## NiGaF5 [Pnna]
r2SCAN+U results
remark: the magnetic order is undecided
largest local moment: 1.75 μ_B
magnetization: 0.30 T
energy gain of the FM state over the most stable alternative spin configuration: -1 meV per magnetic atom

## intermetallic CaMg2Zn10 [Fmmm]
r2SCAN results
Vzz at the Ca nucleus: 0.86 ×10²¹ V/m²
calcium electric field gradient (EFG) asymmetry parameter: 0.01
abs(CQ) for Ca: 0.853 MHz
highest pure quadrupole resonance frequency of calcium: 0.183 MHz
Vzz at the Mg nucleus: 0.61 ×10²¹ V/m²
magnesium electric field gradient (EFG) asymmetry parameter: 0.78

## NaSr3Be3(BO3)3F4 [R3m]
r2SCAN results
mean atomic volume: 11.6 Å³/atom
experimental value: volume = 11.38 Å³/atom (93 K, diffraction)

## intermetallic MgRhAuZn [Pmmm]
r2SCAN results
Rh 4d contribution to N(EF) in states per eV per Rh atom: 0.36
Au 5d contribution to N(EF) in states per eV per Au atom: 0.024
Zn 3d contribution to N(EF) in states per eV per Zn atom: 0.005

## intermetallic CoNiPt2 [Pmmm]
r2SCAN results
imaginary dielectric function ε2 (interband only) at 3 eV: 13
imaginary dielectric function ε2 (interband only) at 5 eV: 5.6

## intermetallic ScZr3Zn8 [R3m]
r2SCAN results
magnetization: 0.24 T
spin polarization at the Fermi level: 11 %

## cesium silver gold antimonide (Cs4AgAuSb2) [C2/m]
r2SCAN+rVV10 results
calculated band gap: 1.28 eV

## intermetallic Ca2ZnAl2 [Immm]
r2SCAN results
bare Drude plasma energy: 4.40 eV
smallest principal value of unscreened ħω_p: 2.84 eV
lowest volume plasmon energy Ep: 11.23 eV
localized surface plasmon resonance quality factor −ε1/ε2 at 633 nm: 0.43
solar absorptance αs (opaque): 38 %
daylight transmittance of a 10 nm film: 29 %